DFT results

Within SevenNet-l3i5 (machine-learned potential), Hf on the La site in orthorhombic Sr2La2O5 (space group Cmce, #64) (1 in every 8 substituted) is found to have a substitution energy E_sub of 0.37 eV.

monoclinic LiFeAs2O7 (space group C2, #5) was studied in r2SCAN+U, where its As–O nearest-neighbor distance equals 1.66 Å, its Fe–O nearest-neighbor distance equals 1.95 Å and its Li–O nearest-neighbor distance equals 2.05 Å.

a monoclinic Cd2Zn2TeSe3(11-1) slab (space group C2, #5) (top layer Se, then CdZn, from the bulk band edges) was studied in r2SCAN+rVV10, where its surface ionisation energy equals 5.82 eV.

Within HSE, monoclinic Ag3InF6 (space group P21/c, #14) is found to have a calculated energy band gap of 2.73 eV.

Within r²SCAN, a hexagonal CaZnGe(11-20) slab (space group P-6m2, #187) (slab thickness = 6.3 Å) (remark: doubtful: it includes the strain energy of another functional's geometry) is found to have a surface energy σ of 1.19 J m⁻².

Within r²SCAN, orthorhombic MgZnGa2 (space group Pnma, #62) is found to have an elastic tensor component C44 of 22.2 GPa, an elastic tensor component C55 of 21.4 GPa and an elastic tensor component C66 of 21.7 GPa.

Within r²SCAN, RuPtAl2 (space group Fm-3m) is found to have a Pt–Al nearest-neighbor distance of 2.60 Å and a Ru–Al nearest-neighbor distance of 2.60 Å.

Within r²SCAN, tetragonal Ti5VSb2 (space group P-4m2, #115) is found to have a V-projected spin moment magnitude from a calculation with spin-orbit coupling of 1.70 μB and a total spin magnetic moment with spin-orbit coupling of 0.01 μB per formula unit.

Within r²SCAN, monoclinic RuAsSe (space group P21/c, #14) is found to have an E_f of -0.49 eV per atom.

In the lab, Sr4Ti3O10 (I4/mmm) shows an electronic permittivity of 4.7 (powder, infrared reflectivity fit). n = 3 Ruddlesden–Popper Sr4Ti3O10 was studied in r2SCAN+D3(BJ), where its lowest q = 0 optical phonon frequency ν_opt (minus sign if imaginary) equals 67.46 1/cm, its ⟨ε_∞⟩ equals 5.093, its n_∞ (orientational average) equals 2.257 and its birefringence Δn (n_e − n_o) equals -0.037.

SrIn2O4(001) on CaSc2O4(001) was studied in r2SCAN+rVV10 with HSE06 band edges, where its hole barrier from SrIn2O4 into CaSc2O4 equals -0.24 eV and its electron barrier from CaSc2O4 into SrIn2O4 equals -1.95 eV.

As measured, SrTiO3 (Pm-3m) has a formation enthalpy of -1671 kJ/mol (298 K, Kubaschewski's thermochemical tables). tetragonal strontium titanate (space group I4/mcm, #140) was studied in r²SCAN, where its E_f equals -3.47 eV per atom.